When HgMo₃Se₃ (#176) is calculated with a Pourbaix diagram (r2SCAN, with tabulated energies of ions and oxides), the dissolved plus gaseous atom fraction on an O- and H-free basis (pH = 0, E = 0 V) is 29 %, the PBR based on oxygen-containing solid products (pH 0, 0 V) is 0.0 and the ΔG_pbx (pH 0, 0 V) is 0.47 eV atom⁻¹.